Simulation summary

* LaPdGa2Ge in Imm2, #44: PBEsol+DMFT Sommerfeld coefficient γ 2.495 mJ/(mol K²)
* Ag6ZnAl3 in P21/m, #11: DFT (r2SCAN) energy above the hull (EAH) 19 meV atom⁻¹, atomisation energy per atom 2.98 eV/atom, density of states at the Fermi energy 0.28 per eV per atom, bare electronic specific heat coefficient γ 6.6 mJ/(mol K²), crystal density 8.09 g/cm3
* HfZr3N in Pm-3m, #221: DFT (r2SCAN) energy above the hull (EAH) 62 meV atom⁻¹, atomisation energy per atom 6.42 eV/atom, density of states at the Fermi energy 0.87 per eV per atom, bare electronic specific heat coefficient γ 10.30 mJ/(mol K²), crystal density 8.23 g/cm3, SOC-corrected formation energy -0.781 eV/atom
* Ta2MoCo9 in P4/mmm: DFT (r2SCAN) energy above the hull (EAH) 80 meV atom⁻¹, atomisation energy per atom 5.33 eV/atom, density of states at the Fermi energy 0.48 per eV per atom, bare electronic specific heat coefficient γ 13.4 mJ/(mol K²), crystal density 11.74 g/cm3, SOC-corrected formation energy 0.001 eV/atom
* SmOs2 in P63/mmc, #194: DFT (r2SCAN) (remark: 4f levels left out) density of states at the Fermi energy 0.98 per eV per atom, bare electronic specific heat coefficient γ 6.90 mJ/(mol K²), crystal density 16.01 g/cm3, density of states at the Fermi energy including spin-orbit interaction 0.95 per eV per atom
* La10Ge3Sb3 in P-62m, #189: DFT (r2SCAN) energy above the hull (EAH) 56 meV atom⁻¹, atomisation energy per atom 4.65 eV/atom, density of states at the Fermi energy 0.71 per eV per atom, bare electronic specific heat coefficient γ 26.7 mJ/(mol K²), crystal density 6.39 g/cm3, SOC-corrected formation energy -0.986 eV/atom
* Ti3AlC2 in P63/mmc, #194: PBEsol+DMFT at 600 K with a fixed double counting, paramagnetic paramagnetic DMFT band gap 0.0 eV, DMFT mass renormalization 1.11, γ per formula unit (DMFT) 4.6 mJ/(mol K²), DMFT local moment μ_loc (instantaneous) 1.535 μB, long-time μ_loc (DMFT) 0.07 μB; vs observed: band gap = 0 eV (MAX phase, a metal, no gap), Sommerfeld coefficient = 4.5 mJ/(mol K²) (MAX phase, low-temperature heat capacity)
* Pd13Zn3 in Amm2, #38: DFT (r2SCAN) energy above the hull (EAH) 15 meV atom⁻¹, atomisation energy per atom 3.87 eV/atom, density of states at the Fermi energy 0.94 per eV per atom, bare electronic specific heat coefficient γ 35.4 mJ/(mol K²), crystal density 11.21 g/cm3
* MnPt3Ga in C2/c: DFT (r2SCAN) energy above the hull (EAH) 69 meV atom⁻¹, atomisation energy per atom 5.22 eV/atom, density of states at the Fermi energy 0.35 per eV per atom, bare electronic specific heat coefficient γ 4.15 mJ/(mol K²), crystal density 15.86 g/cm3, SOC-corrected formation energy -0.567 eV/atom
* Ca2BiTaO6 in Cmc21, #36: DFT (r2SCAN) isochoric heat capacity C_V at T = 50 K 45 J/(mol K), isochoric heat capacity C_V at T = 100 K 100 J/(mol K), isochoric heat capacity C_V at T = 200 K 168 J/(mol K), isochoric heat capacity C_V at T = 298 K 200 J/(mol K), isochoric heat capacity C_V at T = 600 K 234 J/(mol K), isochoric heat capacity C_V at T = 1000 K 243 J/(mol K)
* Ca2CoZnN in P4/mmm, #123: DFT (r2SCAN) energy above the hull (EAH) 111 meV atom⁻¹, atomisation energy per atom 3.50 eV/atom, density of states at the Fermi energy 0.51 per eV per atom, bare electronic specific heat coefficient γ 6.05 mJ/(mol K²), crystal density 4.05 g/cm3
* Ag2Sn3Te4 in C2/m: r2SCAN+rVV10 lattice vibrational entropy at 50 K 108.0 J/(mol K), lattice vibrational entropy at 100 K 229.5 J/(mol K), lattice vibrational entropy at 200 K 375.3 J/(mol K), lattice vibrational entropy at 298 K 462.6 J/(mol K), lattice vibrational entropy at 600 K 619.2 J/(mol K), lattice vibrational entropy at 1000 K 733.5 J/(mol K)
* SrMg3Al in P21/m, #11: DFT (r2SCAN) energy above the hull (EAH) 49 meV atom⁻¹, atomisation energy per atom 2.19 eV/atom, density of states at the Fermi energy 0.49 per eV per atom, bare electronic specific heat coefficient γ 5.75 mJ/(mol K²), crystal density 2.28 g/cm3
* ordered SiTe0.5Se1.5 in Cm, #8: r2SCAN+rVV10 isochoric heat capacity C_V at T = 50 K 27.9 J/(mol K), isochoric heat capacity C_V at T = 100 K 43.5 J/(mol K), isochoric heat capacity C_V at T = 200 K 60.0 J/(mol K), isochoric heat capacity C_V at T = 298 K 66.9 J/(mol K), isochoric heat capacity C_V at T = 600 K 72.6 J/(mol K), isochoric heat capacity C_V at T = 1000 K 74.1 J/(mol K)
* Ag3RhF8 in C222, #21: DFT (r2SCAN) energy above the hull (EAH) 42 meV atom⁻¹, atomisation energy per atom 3.20 eV/atom, density of states at the Fermi energy 0.25 per eV per atom, bare electronic specific heat coefficient γ 7.1 mJ/(mol K²), crystal density 4.83 g/cm3
* CaZnGa in C2/m: DFT (r2SCAN) energy above the hull (EAH) 8 meV atom⁻¹, atomisation energy per atom 2.61 eV/atom, density of states at the Fermi energy 0.38 per eV per atom, bare electronic specific heat coefficient γ 2.70 mJ/(mol K²), crystal density 4.68 g/cm3
* Bi4Si3O12 in I-43d, #220: DFT (r2SCAN) isochoric heat capacity C_V at T = 50 K 80 J/(mol K), isochoric heat capacity C_V at T = 100 K 169 J/(mol K), isochoric heat capacity C_V at T = 200 K 279 J/(mol K), isochoric heat capacity C_V at T = 298 K 344 J/(mol K), isochoric heat capacity C_V at T = 600 K 426 J/(mol K), isochoric heat capacity C_V at T = 1000 K 454 J/(mol K); vs observed: heat capacity = 354.7 J/(mol K) (single crystal, 298 K)
* Ag2PtZrO5 in Pnma: PET-MAD, harmonic, at constant volume, on a structure that the potential relaxed and DFT didn't lattice specific heat C_v at 298 K (harmonic phonons, ML potential) 180.0 J/(mol K)
* Bi2CoRuO8 in Cmmm: r2SCAN+U isochoric heat capacity C_V at T = 50 K 37 J/(mol K), isochoric heat capacity C_V at T = 100 K 102 J/(mol K), isochoric heat capacity C_V at T = 200 K 192 J/(mol K), isochoric heat capacity C_V at T = 298 K 238 J/(mol K), isochoric heat capacity C_V at T = 600 K 281 J/(mol K), isochoric heat capacity C_V at T = 1000 K 293 J/(mol K)
* Zr4Co7Ga6 in Im-3m, #229: DFT (r2SCAN) energy above the hull (EAH) 59 meV atom⁻¹, atomisation energy per atom 4.68 eV/atom, density of states at the Fermi energy 0.55 per eV per atom, bare electronic specific heat coefficient γ 21.9 mJ/(mol K²), crystal density 7.98 g/cm3
* K2CoS2 in Ibam, #72: r2SCAN+rVV10 isochoric heat capacity C_V at T = 50 K 40.0 J/(mol K), isochoric heat capacity C_V at T = 100 K 81.0 J/(mol K), isochoric heat capacity C_V at T = 200 K 109.5 J/(mol K), isochoric heat capacity C_V at T = 298 K 117.0 J/(mol K), isochoric heat capacity C_V at T = 600 K 123.0 J/(mol K), isochoric heat capacity C_V at T = 1000 K 124.0 J/(mol K)
* GdPaRu2 in P4/mmm, #123: DFT (r2SCAN) energy above the hull (EAH) 39 meV atom⁻¹, atomisation energy per atom 6.19 eV/atom, density of states at the Fermi energy 0.73 per eV per atom, bare electronic specific heat coefficient γ 6.92 mJ/(mol K²), crystal density 12.03 g/cm3, SOC-corrected formation energy -0.476 eV/atom
* Ca3Pd4As4 in Pmmm, #47: DFT (r2SCAN) energy above the hull (EAH) 0.0 meV atom⁻¹, atomisation energy per atom 4.07 eV/atom, density of states at the Fermi energy 0.34 per eV per atom, bare electronic specific heat coefficient γ 8.9 mJ/(mol K²), crystal density 6.37 g/cm3
* ZrNbCo4 in F-43m, #216: PBEsol+DMFT Sommerfeld coefficient γ 31.788 mJ/(mol K²)
* BeRuTi2 in P4/mmm, #123: PET-OMAD-S (machine-learned potential) mean linear expansion coefficient α at 300 K 8.749 ×10⁻⁶ K⁻¹, thermodynamic Grüneisen parameter γ_th at 300 K 1.576, heat capacity C_p at 300 K 88.44 J/(mol K), entropy at 298.15 K 98.64 J/(mol K)
* Mg2AlTaN4 in Pmn21: DFT (r2SCAN) lattice vibrational entropy at 50 K 4.8 J/(mol K), lattice vibrational entropy at 100 K 22.4 J/(mol K), lattice vibrational entropy at 200 K 69.6 J/(mol K), lattice vibrational entropy at 298 K 116.8 J/(mol K), lattice vibrational entropy at 600 K 229.6 J/(mol K), lattice vibrational entropy at 1000 K 324.8 J/(mol K)
* ZnRuPd6 in P4/mmm, #123: PBEsol+DMFT Sommerfeld coefficient γ 43.776 mJ/(mol K²)
* Zr5Sn3 in P63/mcm, #193: DFT (r2SCAN) energy above the hull (EAH) 0.0 meV atom⁻¹, atomisation energy per atom 5.41 eV/atom, density of states at the Fermi energy 0.49 per eV per atom, bare electronic specific heat coefficient γ 9.12 mJ/(mol K²), crystal density 7.40 g/cm3, SOC-corrected formation energy -0.635 eV/atom; vs observed: Sommerfeld coefficient = 14 mJ/(mol K²) (from the heat capacity, on a polycrystal), formation enthalpy = -569.6 kJ/mol (direct synthesis calorimetry)
* CsCa(CO3)F in P-62m, #189: DFT (r2SCAN) lattice vibrational entropy at 50 K 18.2 J/(mol K), lattice vibrational entropy at 100 K 57.4 J/(mol K), lattice vibrational entropy at 200 K 123.9 J/(mol K), lattice vibrational entropy at 298 K 172.2 J/(mol K), lattice vibrational entropy at 600 K 270.9 J/(mol K), lattice vibrational entropy at 1000 K 352.1 J/(mol K)
* TlSc3(BO3)4 in R32, #155: DFT (r2SCAN) isochoric heat capacity C_V at T = 50 K 42 J/(mol K), isochoric heat capacity C_V at T = 100 K 124 J/(mol K), isochoric heat capacity C_V at T = 200 K 246 J/(mol K), isochoric heat capacity C_V at T = 298 K 318 J/(mol K), isochoric heat capacity C_V at T = 600 K 424 J/(mol K), isochoric heat capacity C_V at T = 1000 K 468 J/(mol K)
* C14H24Cl12MnN8Nb6 in Fm-3m, #225: r2SCAN+rVV10 isochoric heat capacity C_V at T = 50 K 195 J/(mol K), isochoric heat capacity C_V at T = 100 K 462 J/(mol K), isochoric heat capacity C_V at T = 200 K 760 J/(mol K), isochoric heat capacity C_V at T = 298 K 904 J/(mol K), isochoric heat capacity C_V at T = 600 K 1150 J/(mol K), isochoric heat capacity C_V at T = 1000 K 1332 J/(mol K)
* CaAc3Mn4O12 in Amm2, #38: r2SCAN+U energy above the hull (EAH) 0.0 meV atom⁻¹, density of states at the Fermi energy 0.08 per eV per atom, bare electronic specific heat coefficient γ 3.8 mJ/(mol K²), crystal density 7.78 g/cm3, SOC-corrected formation energy -2.906 eV/atom